1. VSe$_2$ in bilayer form: r2SCAN+rVV10 normal stiffness per unit area 62.2 GPa/nm, gap between the layers' outermost nuclei 3.083 angstrom
2. Co6Mg3Al2Si in Immm, at 3 GPa: PBEsol V/N 11.6 A^3/atom
3. orthorhombic intermetallic BaYPd$_2$Al$_4$ in #38: WC average DOS within approximately ±0.2 eV of the Fermi level 0.571 states/eV per atom
4. hexagonal iron diboride (FeB$_2$) in #194, double counting: fixed, bands: pbesol, kelvin: 600: PBEsol+DMFT at 600 K with a fixed double counting, paramagnetic DMFT bandgap E$_g$ in the PM phase 0.0 eV, DMFT mass enhancement 1.39, coefficient of the T-linear electronic heat capacity per formula unit in DMFT 3.9 mJ/(mol K²), maximum single-axis long-lived local moment of the paramagnetic phase from DMFT 0.26 μ_B, largest DMFT instantaneous on-site magnetic moment (z component) 1.71 μ_B
5. cubic intermetallic Ba$_6$Mg$_{15}$In$_8$ in #225: r²SCAN electron count per formula unit in the interstitial region 0.43
6. orthorhombic CrTiTaC$_3$ (chromium titanium tantalum carbide) in #44: r²SCAN average DOS within approximately ±0.4 eV of the Fermi level 0.301 states/eV per atom, spin polarization around the Fermi energy 36.48 %, maximum zone-centre phonon frequency ω$_{max}$ of the modelled cell 782.0 cm^-1, largest local magnetic moment (spin contribution) 2.236 μ_B
7. hexagonal Mn$_3$Cu$_4$Ge$_2$ (manganese copper germanide) in #189: r²SCAN Mn atomic magnetic moment μ(Mn) 3.62 μ_B, Ge atomic magnetic moment μ(Ge) -0.12 μ_B
8. tetragonal BiPaV$_2$O$_8$ (bismuth protactinium vanadium oxide) in #119: r²SCAN magnetic moment per atom 0.17 μ_B/atom
9. orthorhombic RbTl$_4$I$_5$ (rubidium thallium iodide) in #71: r2SCAN+rVV10 shifted to the HSE06 gap a-axis refractive index at 589 nm 2.38, index of refraction along b at a wavelength of 589 nm 2.40, refractive index along the c axis at 589 nm 2.37
10. monoclinic Ca$_2$CrO$_3$(PO$_4$) in #8: r2SCAN+U and HSE06 elastic constant C$_{46}$ 21.3 GPa
11. hexagonal Mo$_2$Ga$_2$C (molybdenum gallium carbide) in #194: r2SCAN with the coupling to phonons linear specific heat coefficient γ$_{el}$ (r2SCAN, incl. any SOC correction) 5.32 mJ/(mol K²)
12. rhombohedral CsErS$_2$ (cesium erbium sulfide) in #166, (0001) plane strained biaxially by -2.4%: PBEsol cell parameter a 3.942 angstrom, length of lattice vector c 23.87 angstrom, calculated density 5.650 g/cm3, mean nearest-neighbor separation 2.875 angstrom, min. Cs–1NN distance 3.399 angstrom, maximum distance from Cs to its first-shell neighbors 3.399 angstrom; vs expt.: unstrained CsErS2 (R-3m): a = 4.039, c = 24.017 Å